AlB2-type ZrB2 (P6/mmm, No. 191) by DFT-PBEsol -> entropy at 298.15 K 35.28 J/(mol K) [measured: standard entropy = 35.9 J/(mol K) (298 K)]
Cd2SrAs2 (P-3m1, No. 164) by PET-OMAD-S (machine-learned potential) -> lowest optical phonon at the zone centre (negative if imaginary) 61.01 cm⁻¹, mean linear thermal expansion coefficient at 300 K 14.61 10⁻⁶/K, thermal expansion coefficient across the c axis at 300 K 12.33 10⁻⁶/K, thermal expansion coefficient along the c axis at 300 K 19.18 10⁻⁶/K, mean Grüneisen parameter at 300 K 1.387, heat capacity at constant pressure at 300 K 123.25 J/(mol K)
LuIr2B2 (Fddd) by PBEsol, quasi-harmonic to first order, at constant pressure, with the electrons' part, if any -> heat capacity at constant pressure at 300 K by PBEsol 105.5 J/(mol K)
CuS2 (Pnnm, No. 58), element: Cu by a learned potential, harmonic, at constant volume, on a structure that the potential relaxed and DFT didn't -> harmonic heat capacity at 298 K by a learned potential 67.5 J/(mol K)
LiScS2 (R-3m) by PBEsol, quasi-harmonic to first order, at constant pressure -> heat capacity at constant pressure at 300 K by PBEsol 92.4 J/(mol K)
InSb by DFT-PBEsol -> mean linear thermal expansion coefficient at 300 K 5.352 10⁻⁶/K, mean Grüneisen parameter at 300 K 0.591, heat capacity at constant pressure at 300 K 48.50 J/(mol K), entropy at 298.15 K 88.80 J/(mol K) [measured: linear thermal expansion coefficient = 5.15 10⁻⁶/K (300 K), Grüneisen parameter = 0.8, heat capacity = 48 J/(mol K) (zincblende), standard entropy = 86.2 J/(mol K) (zincblende, 298 K)]
two-layer pseudowollastonite (CaSiO3) by a learned potential, harmonic, on a structure that the potential relaxed and DFT didn't -> ratio of the lowest phonon gap's upper edge to its lower (1 if there is no gap) by a learned potential 1.02, zero-point energy by a learned potential 85.3 meV per atom, vibrational entropy at 298 K by a learned potential 85.5 J/(mol K) [measured: standard entropy = 85.279 J/(mol K) (pseudowollastonite, 298 K)]
Ca2BaBr6 (Pnma, No. 62) by a learned potential, harmonic, at constant volume, on a structure that the potential relaxed and DFT didn't -> harmonic heat capacity at 298 K by a learned potential 217.8 J/(mol K)
La3MgO (Pm-3m) by PBEsol, quasi-harmonic to first order, at constant pressure, with the electrons' part, if any -> heat capacity at constant pressure at 300 K by PBEsol 121.5 J/(mol K)
SnTa6Sb (Pm-3, No. 200) by PET-OMAD-S (machine-learned potential) -> mean linear thermal expansion coefficient at 300 K 8.090 10⁻⁶/K, mean Grüneisen parameter at 300 K 2.014, heat capacity at constant pressure at 300 K 195.12 J/(mol K), entropy at 298.15 K 303.76 J/(mol K)
Bi12Ru4La (Im-3, No. 204) by a learned potential, quasi-harmonic to first order, at constant pressure, on a structure that the potential relaxed and DFT didn't -> heat capacity at constant pressure at 300 K by a learned potential 420 J/(mol K)
SnSi7 (P3m1) by DFT-PBEsol -> lowest optical phonon at the zone centre (negative if imaginary) 56.80 cm⁻¹, heat capacity at constant pressure at 300 K 166.32 J/(mol K)
ZnBeHf2B (Amm2, No. 38), element: Zn by PET-MAD, harmonic (on a structure that the potential relaxed and DFT didn't) -> ratio of the lowest phonon gap's upper edge to its lower (1 if there is no gap) by a learned potential 1.92, zero-point energy by a learned potential 52.2 meV per atom, vibrational entropy at 298 K by a learned potential 131.5 J/(mol K), harmonic heat capacity at 298 K by a learned potential 103.5 J/(mol K), mean frequency of Zn's vibrations by a learned potential 151 cm⁻¹, root-mean-square displacement of Zn along one axis at 298 K by a learned potential 0.080 Å
ordered CoI0.5Br2.5 (P41212, No. 92) by a learned potential, harmonic, on a structure that the potential relaxed and DFT didn't -> ratio of the lowest phonon gap's upper edge to its lower (1 if there is no gap) by a learned potential 1.06, zero-point energy by a learned potential 30.1 meV per atom, vibrational entropy at 298 K by a learned potential 144.4 J/(mol K)
PoTe (Fm-3m, No. 225) by PBEsol, harmonic, at constant volume -> harmonic heat capacity at 298 K by PBEsol 49.4 J/(mol K)
γ''-Ni3Nb (I4/mmm, No. 139) by DFT-PBEsol -> entropy at 298.15 K 114.44 J/(mol K)
Pd2As (P-62m) by a learned potential, harmonic, at constant volume, on a structure that the potential relaxed and DFT didn't -> harmonic heat capacity at 298 K by a learned potential 72.0 J/(mol K)
RuP2 (Pnnm, No. 58) by PET-MAD, harmonic (on a structure that the potential relaxed and DFT didn't) -> ratio of the lowest phonon gap's upper edge to its lower (1 if there is no gap) by a learned potential 1, zero-point energy by a learned potential 49.8 meV per atom, vibrational entropy at 298 K by a learned potential 66.0 J/(mol K), harmonic heat capacity at 298 K by a learned potential 64.5 J/(mol K)
RuTcTiSb (F-43m, No. 216), element: Sb by a learned potential, harmonic, at constant volume, on a structure that the potential relaxed and DFT didn't -> harmonic heat capacity at 298 K by a learned potential 92.0 J/(mol K)
CoScB4 (Pbam, No. 55) by a learned potential, quasi-harmonic to first order, at constant pressure, on a structure that the potential relaxed and DFT didn't -> heat capacity at constant pressure at 300 K by a learned potential 95.4 J/(mol K)
chalcopyrite GaCuTe2 by DFT-PBEsol -> mean linear thermal expansion coefficient at 300 K 8.259 10⁻⁶/K, mean Grüneisen parameter at 300 K 0.929, heat capacity at constant pressure at 300 K 96.52 J/(mol K), entropy at 298.15 K 161.08 J/(mol K) [measured: linear thermal expansion coefficient = 6.9 10⁻⁶/K]
B3 AlP by DFT-PBEsol -> mean linear thermal expansion coefficient at 300 K 2.893 10⁻⁶/K, mean Grüneisen parameter at 300 K 0.451, heat capacity at constant pressure at 300 K 41.32 J/(mol K), entropy at 298.15 K 42.46 J/(mol K) [measured: linear thermal expansion coefficient = 4.5 10⁻⁶/K (zinc blende), heat capacity = 42 J/(mol K) (298 K), standard entropy = 11.3 cal/(mol K) (298 K)]
AuCu3-type LuPd3 by DFT-PBEsol -> lowest optical phonon at the zone centre (negative if imaginary) 116.5 cm⁻¹, mean linear thermal expansion coefficient at 300 K 11.37 10⁻⁶/K, mean Grüneisen parameter at 300 K 2.146, heat capacity at constant pressure at 300 K 100.12 J/(mol K), entropy at 298.15 K 155.04 J/(mol K)
MoCr3 (Fm-3m, No. 225) by PET-OMAD-S (machine-learned potential) -> mean linear thermal expansion coefficient at 300 K 6.978 10⁻⁶/K, mean Grüneisen parameter at 300 K 1.728, heat capacity at constant pressure at 300 K 90.76 J/(mol K), entropy at 298.15 K 98.12 J/(mol K)
BAlP2 (P-4m2, No. 115) by PET-OMAD-S (machine-learned potential) -> lowest optical phonon at the zone centre (negative if imaginary) 168.3 cm⁻¹, mean linear thermal expansion coefficient at 300 K 4.025 10⁻⁶/K, thermal expansion coefficient across the c axis at 300 K 8.089 10⁻⁶/K, thermal expansion coefficient along the c axis at 300 K -4.103 10⁻⁶/K, mean Grüneisen parameter at 300 K 0.675, heat capacity at constant pressure at 300 K 74.80 J/(mol K)
CaAg4Zn8 (I4/mmm) by a learned potential, quasi-harmonic to first order, at constant pressure, on a structure that the potential relaxed and DFT didn't -> heat capacity at constant pressure at 300 K by a learned potential 328 J/(mol K)
body-centered cubic Rb, at 6 GPa by PET-OMAD-S (machine-learned potential) -> mean linear thermal expansion coefficient at 300 K 2.117 10⁻⁶/K, mean Grüneisen parameter at 300 K 0.135, heat capacity at constant pressure at 300 K 24.71 J/(mol K), entropy at 298.15 K 55.20 J/(mol K) [measured: Rb (Im-3m) at ambient pressure: Grüneisen parameter = 1.26 (295 K, from the measured piston-displacement P-V-T equation of state), standard entropy = 76.78 J/(mol K) (298.15 K); Rb (bcc, Im-3m) at ambient pressure: heat capacity = 30.4 J/(mol K) (298.15 K); Rb (body-centered cubic, Im-3m) at ambient pressure: linear thermal expansion coefficient = 90 10⁻⁶/K]
BiNiSe (P213, No. 198) by PET-OMAD-S (machine-learned potential) -> lowest optical phonon at the zone centre (negative if imaginary) 62.15 cm⁻¹, mean linear thermal expansion coefficient at 300 K 12.10 10⁻⁶/K, mean Grüneisen parameter at 300 K 1.671, heat capacity at constant pressure at 300 K 73.23 J/(mol K), entropy at 298.15 K 114.87 J/(mol K)
Rh3ThB (Pm-3m, No. 221), temperature: 300 by PET-OMat, anharmonic (SCPH), at 300 K, on a structure that the potential relaxed and DFT didn't -> volume at 300 K by SCPH in a learned potential 15.76 Å³ per atom, vibrational entropy at 300 K by SCPH in a learned potential 170.5 J/(mol K)
Li5Na3Si2O8 (I41, No. 80), temperature: 300 by self-consistent phonons (a learned potential corrected by r2SCAN, on DFT's structure as the potential relaxed it when warm) -> vibrational free energy at 300 K by SCPH in a potential corrected to r2SCAN 56.1 meV per atom, vibrational entropy at 300 K by SCPH in a potential corrected to r2SCAN 295 J/(mol K), anharmonicity σ, without zero-point motion, at 300 K by SCPH in a potential corrected to r2SCAN 0.21
Cs3Pb2F7 (Cmc21) by a learned potential, harmonic, on a structure that the potential relaxed and DFT didn't -> ratio of the lowest phonon gap's upper edge to its lower (1 if there is no gap) by a learned potential 1, zero-point energy by a learned potential 25.1 meV per atom, vibrational entropy at 298 K by a learned potential 518 J/(mol K)
cubic CsSnCl3 (Pm-3m), temperature: 300 by self-consistent phonons (a learned potential corrected by r2SCAN, on DFT's structure as the potential relaxed it when warm) -> vibrational free energy at 300 K by SCPH in a potential corrected to r2SCAN -87.7 meV per atom, vibrational entropy at 300 K by SCPH in a potential corrected to r2SCAN 257.5 J/(mol K), temperature from which it is stable by SCPH in a potential corrected to r2SCAN 260 K